crystal; space group; system; theory; result; measured
Cu3Au-type Ir3V; -; at 6 GPa; DFT-r2SCAN; lowest Γ-point phonon frequency excluding acoustic modes (imaginary reported as negative) 125.9 cm-1; -
SnGeTe3; R-3; -; rVV10; lowest Γ-point phonon frequency excluding acoustic modes (imaginary reported as negative) 31.50 cm-1; -
AsSeCl; P3m1; +1.5% biaxial strain in the (0001) plane; vdW-DF-C09; lowest Γ-point phonon frequency excluding acoustic modes (imaginary reported as negative) 114.1 cm-1; -
SnBa2S4; Ama2; -; DFT-r2SCAN; "lowest Γ-point phonon frequency excluding acoustic modes (imaginary reported as negative) 38.17 cm-1; direction-averaged optical dielectric constant 4.607; zero-frequency electronic refractive index (directional average) 2.146"; -
SnTi3; Pm-3m; +0.8% biaxial strain in the (001) plane; PET-OMat-S (machine-learned potential); lowest Γ-point phonon frequency excluding acoustic modes (imaginary reported as negative) 143.4 cm-1; -
GaAu2Ba; R-3m; -; DFT-HSE06; lowest Γ-point phonon frequency excluding acoustic modes (imaginary reported as negative) 57.90 cm-1; -
TiGaB; P-6m2; +1% biaxial strain in the (0001) plane, other dimensions held; DFT (LDA); lowest Γ-point phonon frequency excluding acoustic modes (imaginary reported as negative) 122.0 cm-1; -
V2ZrO4; Imma; on the lattice of TiV2O4; DFT-r2SCAN; lowest Γ-point phonon frequency excluding acoustic modes (imaginary reported as negative) 71.86 cm-1; -
CuYP; P-62m; -; DFT-PBEsol; lowest Γ-point phonon frequency excluding acoustic modes (imaginary reported as negative) -76.93 cm-1; -
Ag4CaP2; Cmmm; +1.6% biaxial strain in the (001) plane, other dimensions held; PET-MAD-S 1.6 (machine-learned potential); lowest Γ-point phonon frequency excluding acoustic modes (imaginary reported as negative) 60.03 cm-1; -
chalcopyrite SnZnP2; -; -1% biaxial strain in the (001) plane; DFT-PBEsol; "lowest Γ-point phonon frequency excluding acoustic modes (imaginary reported as negative) 77.29 cm-1; isotropic average of the lattice thermal conductivity tensor at 300 K 39.17 W/m-K; lattice thermal conductivity κ⊥ (normal to c) at 300 K 37.69 W/m-K; c-axis component of the lattice thermal conductivity tensor at 300 K 42.15 W/m-K; lattice thermal conductivity (κxx + κyy + κzz)/3 at 300 K with one isotope per element 45.56 W/m-K"; unstrained SnZnP2 (I-42d): thermal conductivity 4.2 W/(m K) (polycrystal, 300 K, flash thermal diffusivity)
Ga2CdS4; I-4; on the lattice of CoGa2S4; DFT-PBEsol; lowest Γ-point phonon frequency excluding acoustic modes (imaginary reported as negative) 81.16 cm-1; -
Cu4PtTa; F-43m; -; DFT-HSE06; lowest Γ-point phonon frequency excluding acoustic modes (imaginary reported as negative) 94.57 cm-1; -
KNa2P; Pmmn; -; DFT-PBEsol; lowest Γ-point phonon frequency excluding acoustic modes (imaginary reported as negative) 46.47 cm-1; -
δ-Ni2Al3; -; -; PET-OMat-S (machine-learned potential); lowest Γ-point phonon frequency excluding acoustic modes (imaginary reported as negative) 193.1 cm-1; -
RuSrP; P4/nmm; -2.4% biaxial strain in the (001) plane; DFT-r2SCAN; lowest Γ-point phonon frequency excluding acoustic modes (imaginary reported as negative) 82.81 cm-1; -
AgLaSi; I41md; +2.4% biaxial strain in the (001) plane, other dimensions held; DFT-PBEsol; lowest Γ-point phonon frequency excluding acoustic modes (imaginary reported as negative) 68.90 cm-1; -
YbNi2Si2; I4/mmm; -1.5% biaxial strain in the (100) plane; MACE-MPA-0 (machine-learned potential); lowest Γ-point phonon frequency excluding acoustic modes (imaginary reported as negative) 135.0 cm-1; -
AlB2P3; P3m1; -1.5% uniaxial strain along [0001]; DFT-PBEsol; "lowest Γ-point phonon frequency excluding acoustic modes (imaginary reported as negative) 104.4 cm-1; isotropic average of the lattice thermal conductivity tensor at 300 K 73.58 W/m-K; lattice thermal conductivity κ⊥ (normal to c) at 300 K 85.62 W/m-K; c-axis component of the lattice thermal conductivity tensor at 300 K 49.50 W/m-K; lattice thermal conductivity (κxx + κyy + κzz)/3 at 300 K with one isotope per element 75.52 W/m-K"; -
Zn2Pb2CdSe5; R3m; on the lattice of CdHg2Zn2Se5; DFT-PBEsol; lowest Γ-point phonon frequency excluding acoustic modes (imaginary reported as negative) -39.05 cm-1; -
Mo2Ti3Si2C7; R3m; -2.25% biaxial strain in the (0001) plane, other dimensions held; DFT-PBEsol; lowest Γ-point phonon frequency excluding acoustic modes (imaginary reported as negative) -42.57 cm-1; -
BiBa4AsO8; Cmmm; -; DFT-r2SCAN; "lowest Γ-point phonon frequency excluding acoustic modes (imaginary reported as negative) 15.28 cm-1; direction-averaged optical dielectric constant 4.617; zero-frequency electronic refractive index (directional average) 2.149"; -
SnLiCsCl6; P312; -; DFT-PBEsol; "lowest Γ-point phonon frequency excluding acoustic modes (imaginary reported as negative) 38.88 cm-1; direction-averaged optical dielectric constant 2.703; zero-frequency electronic refractive index (directional average) 1.644; optical birefringence (extraordinary minus ordinary) -0.068"; -
Pb2Sn3Si3; Amm2; at 3 GPa; HISS; lowest Γ-point phonon frequency excluding acoustic modes (imaginary reported as negative) 22.05 cm-1; -
NbFr2SeCl5; I4mm; -1.5% uniaxial strain along [001]; DFT-r2SCAN; "lowest Γ-point phonon frequency excluding acoustic modes (imaginary reported as negative) 35.30 cm-1; direction-averaged optical dielectric constant 3.234; zero-frequency electronic refractive index (directional average) 1.798; optical birefringence (extraordinary minus ordinary) 0.088"; -
GaZr2N; R-3m; -; SevenNet-0 (machine-learned potential); lowest Γ-point phonon frequency excluding acoustic modes (imaginary reported as negative) 103.4 cm-1; -
ScN; P-6m2; -; DFT (LDA); lowest Γ-point phonon frequency excluding acoustic modes (imaginary reported as negative) -173.0 cm-1; -
AlGaB3N5; R3m; +0.75% biaxial strain in the (0001) plane; DFT-r2SCAN; "lowest Γ-point phonon frequency excluding acoustic modes (imaginary reported as negative) 132.3 cm-1; direction-averaged optical dielectric constant 4.809; zero-frequency electronic refractive index (directional average) 2.193; optical birefringence (extraordinary minus ordinary) -0.018"; -
Al2Ga2Sr2TeS7; Cm; -2.4% uniaxial strain along [100]; DFT-PBEsol; "lowest Γ-point phonon frequency excluding acoustic modes (imaginary reported as negative) 49.52 cm-1; direction-averaged optical dielectric constant 5.613; zero-frequency electronic refractive index (directional average) 2.369"; -
Ga3CuY2; Cm; -; DFT-PBEsol; "lowest Γ-point phonon frequency excluding acoustic modes (imaginary reported as negative) 62.09 cm-1; EPC constant λ 0.610; electronic mean free path at T = 300 K 3.849 nm"; -
BiO2; C2/c; -2.4% uniaxial strain along [100]; DFT-PBEsol; lowest Γ-point phonon frequency excluding acoustic modes (imaginary reported as negative) 54.85 cm-1; -
PdO2; R-3m; on the lattice of NiO2; r2SCAN+D3(BJ); lowest Γ-point phonon frequency excluding acoustic modes (imaginary reported as negative) 550.9 cm-1; -